crystal  symmetry  case  theory  remark  result  experiment
PuHF  P4/nmm  -  DFT (r2SCAN)  -  m(Pu) 4.70 μB; m(H) 0.04 μB  -
Cs2Pb(CO3)2  R-3m  -  DFT (r2SCAN)  -  formation energy from the elements -1.69 eV per atom  -
NdCu2Si2  I4/mmm  -  DFT (r2SCAN)  -  ⟨ε$_{2}$^inter⟩ (λ = 800–2500 nm) 15.2; spectrally averaged (700–1350 nm) volume-normalised absorption of a small nanosphere in water 6.7 μm² per μm³; spectrally averaged (400–700 nm) volume-normalised absorption of a small nanosphere in water 15.0 μm² per μm³  -
F9 Rb3 Sr1 Zn2  P$\bar{3}$m1  -  DFT (r2SCAN)  -  average atomic basin volume of rubidium from Bader analysis 24.1 Å³; average atomic basin volume of strontium from Bader analysis 15.9 Å³; average atomic basin volume of zinc from Bader analysis 8.6 Å³; average atomic basin volume of fluorine from Bader analysis 14.8 Å³  -
Nb1 O4 Ta1  C2/m  -  DFT (r2SCAN)  -  cohesive energy including spin-orbit coupling 7.02 eV per atom  -
SrPbCdO2Br2  Cm  -  DFT (r2SCAN)  -  rms displacement of Br along the a axis at 298 K 0.143 Å; RMS atomic displacement (Br, b axis, 298 K) 0.126 Å; u$_{rms}$ of Br along c at 298 K 0.127 Å  -
chalcopyrite copper iron disulfide  -  -  HSE06+D3  D3 may have made this false  theoretical direct band gap 1.71 eV  CuFeS2 (I-42d): smallest direct gap 0.76 eV (film, spectroscopic ellipsometry)
TlCuF3  I4/mcm  (100) surface, 8.9 Å film  r2SCAN+rVV10+SOC  -  WF 6.28 eV  -
LaCuS2  P21/c  -  DFT (r2SCAN)  -  principal component of the electric field gradient at the lanthanum site -8.66 ×10²¹ V/m²; lanthanum electric field gradient (EFG) asymmetry parameter 0.10; La NQCC (absolute value) 43.1 MHz; highest zero-field quadrupole resonance frequency of the La nuclei 9.23 MHz; principal component of the electric field gradient at the copper site 2.29 ×10²¹ V/m²; copper electric field gradient (EFG) asymmetry parameter 0.22  -
Cu1 La4 Pt3  Pmm2  substitutional Pd impurity at the Pt site ($\mathrm{Pd_{Pt}}$) (site 3 of 3), sublattice concentration 1/12  PET-MAD-S 1.6 (machine-learned potential)  -  energy of substitution 0.89 eV  -
α-CaF$_{2}$(110) on a hexagonal AlN(11$\bar{2}$0) substrate  -  -  r2SCAN+rVV10  -  separation work 1.32 J m⁻²; shortest nearest-neighbor distance across the interface 1.77 Å; interfacial dipole -2.21 eV  -
Cs2AsOF5  I4mm  -  DFT (r2SCAN)  -  average on-site force constant of Cs 32 N/m; average on-site force constant of As 723 N/m; average on-site force constant of O 266 N/m; average on-site force constant of F 143 N/m  -